Task: estimate the HSEsol result for Rb3Sb7 [No. 160].
Answer: volume 43 A^3/atom

Task: estimate the PBE+SOC result for rock-salt scandium monoselenide [No. 225].
Answer: volume 21 A^3/atom
When it is measured, the volume is 20.09 Å³/atom (diffraction).

Task: estimate the DFT-HSE06 result for double perovskite barium magnesium tungstate [No. 225].
Answer: volume 13 A^3/atom
Measurements on it find a volume of 13.35 Å³/atom (diffraction).

Task: estimate the DFT-r2SCAN result for LiB2N2 [Immm].
Answer: volume 10 A^3/atom

Task: estimate the r²SCAN+rVV10 result for Bi2NbO4(AsO4) [No. 82].
Answer: volume 13 A^3/atom

Task: estimate the DFT-r2SCAN result for Na7Gd3O6(O2)2 [No. 164].
Answer: volume 13 A^3/atom

Task: estimate the DFT-r2SCAN result for vanadium(V) oxide (V2O5) [No. 199].
Answer: volume 29 A^3/atom
In the lab, V2O5 (Pmmn) shows a volume of 12.80 Å³/atom (292 K, diffraction).

Task: estimate the DFT-PBEsol result for rock-salt ZrN [Fm-3m] (-1.5% biaxial strain in the (001) plane).
Answer: volume 12 A^3/atom
Experiment gives unstrained ZrN (Fm-3m) a volume of 11.99 Å³/atom (diffraction).